Computed values

MoPt2 (Immm), at 4 GPa by AM05 -> computed band gap 0.00 eV
pyrochlore Y2Ti2O7 by r2SCAN0 -> computed band gap 5.67 eV
Pb3SnTe4 (C2/m), ε_biax = +0.5% in the (001) plane by HSE06 -> computed band gap 0.90 eV
CuScSe2 (C2/m) by GW (G₀W₀@r2SCAN) -> computed band gap 1.56 eV
SnAu (P6/mmm), 1 + 1 superlattice by PBEsol -> computed band gap 0.00 eV; vs lab value: SnAu (B8_1, P63/mmc): band gap 0 eV (a metal, no gap)
ordered In0.125Ga0.625Al0.25P0.25As0.75 (Fmm2), ε_biax = -3% in the (001) plane by r2SCAN -> computed band gap 1.30 eV
V3AsSe3 (P6_3/m) by HSE06 -> computed band gap 0.00 eV
Ge2Sn4S4TeSe (Cm) by r2SCAN -> computed band gap 0.87 eV
Bi2SbAsS6Se2 (P1) by TPSSh -> computed band gap 2.04 eV
In3PTe3 (R3m) by G0W0 with spin-orbit coupling -> computed band gap 1.56 eV
CsZnMnF6 (Imma) by HSE06 -> computed band gap 3.58 eV
Ca2V2O7 (P-1) by HSE06 -> computed band gap 4.55 eV; vs lab value: band gap 2.67 eV (powder, UV-visible absorption edge)
Zr2Ga3 (Fdd2) by r2SCAN -> computed band gap 0.00 eV
MgC2O4 (P2_1/c) by HSE06 -> computed band gap 5.30 eV
YAgGe2S6 (C2/c) by HSE06 -> computed band gap 2.50 eV
Sr2CaCoS6 (P2_1/c) by HSE06 (remark: doubtful: the run may have ended in a false, metastable or unconverged electronic or spin state) -> computed band gap 0.00 eV
ε-FeSi by HSE06+D3 -> computed band gap 0.34 eV; vs lab value: band gap 0.05 eV (B20 (ε))
Cr2N (P2_1/c) by HSE06 -> computed band gap 0.73 eV; vs lab value: Cr2N (P-31m): band gap 0 eV (metallic, no gap)
InTeCl (P2_1/c) by r2SCAN+rVV10 -> computed band gap 2.13 eV
Ca10Ge6F (I-42m) by r2SCAN -> computed band gap 0.00 eV
SnZrBr6(11-20) surface (R-3), d_slab = 10.2 Å by HISS -> computed band gap 3.22 eV
GeP2 (Pbam) by r2SCAN+rVV10 -> computed band gap 1.19 eV
CuAlTe2 (I-42d), +1.6% axial strain along [100] at fixed cross-section by HSE12s -> computed band gap 2.27 eV; vs lab value: unstrained CuAlTe2 (I-42d): band gap 2.06 eV
RbAl3SnAs4 (P3m1) by r2SCAN+rVV10 -> computed band gap 0.99 eV